According to r²SCAN+rVV10, NiAs-type MgTe has an average volume per atom of 27.3 A^3/atom. As measured, MgTe (P63mc) has a volume of 33.00 Å³/atom (diffraction). At the r²SCAN level, Y8CSe4S3 in #166 shows an average volume per atom of 22.0 A^3/atom. At the MACE-MPA-0 (machine-learned potential) level, Cd4HgSe5 in I-4 shows an average volume per atom of 30.5 A^3/atom. At the r²SCAN level, Hf5TaRu4 in #123 shows an average volume per atom of 17.5 A^3/atom. At the r²SCAN+U level, AlVO3 in #11 shows an average volume per atom of 10.8 A^3/atom. At the PET-OMAD-S (machine-learned potential) level, ordered Mg0.5Zn1.5Pd in #191 shows an average volume per atom of 15.7 A^3/atom. At the PET-OMat-S (machine-learned potential) level, Co2Ni3 in R-3m shows an average volume per atom of 10.8 A^3/atom. According to r²SCAN, HfMnNi6 in #123 has an average volume per atom of 12.0 A^3/atom. According to WC, PtNiCuAl2 in #8 has an average volume per atom of 14.4 A^3/atom. According to HSE, Pt2Ni2AgRu3 in #107 has an average volume per atom of 13.5 A^3/atom. At the PET-OMAD-S (machine-learned potential) level, cubic K2TeCl6 shows an average volume per atom of 28.6 A^3/atom. Experimentally, it has a volume of 28.96 Å³/atom (diffraction). At the r²SCAN level, Ba2Ag3InGa4 in #115 shows an average volume per atom of 24.0 A^3/atom. At the r²SCAN+U level, BaYCo4O7 in #9 shows an average volume per atom of 13.6 A^3/atom. Experimentally, BaYCo4O7 (P63mc) has a volume of 13.54 Å³/atom (diffraction). At the r²SCAN level, Sn2Ge2SSe3 in #139 (at 4 GPa) shows an average volume per atom of 22.7 A^3/atom. At the GGA-PBEsol level, Cd2MgSe3 in Imm2 shows an average volume per atom of 27.5 A^3/atom. According to GGA-PBEsol, Pb3P2Se6 in #147 has an average volume per atom of 27.8 A^3/atom. According to r²SCAN+rVV10, CaIn in #139 has an average volume per atom of 27.8 A^3/atom. At the r²SCAN level, CuHgTe2 in #122 shows an average volume per atom of 29.5 A^3/atom. At the r²SCAN+U level, CuPt2RhO6 in #65 shows an average volume per atom of 11.1 A^3/atom. According to r²SCAN, CsGaGeO4 in #173 has an average volume per atom of 17.5 A^3/atom. According to PET-OMat (a learned potential that was trained on PBE), at its own relaxed structure and not DFT's, HfMo2 in Fd-3m has an average volume per atom of 18.1 A^3/atom. Experimentally, it has a volume of 17.97 Å³/atom (diffraction). According to r²SCAN, skutterudite LaRu4P12 has an average volume per atom of 15.5 A^3/atom. At the r²SCAN+rVV10 level, Rh2SbTe6 in #61 shows an average volume per atom of 25.8 A^3/atom. According to SOGGA, Sc2InGaN4 in #6 has an average volume per atom of 13.6 A^3/atom.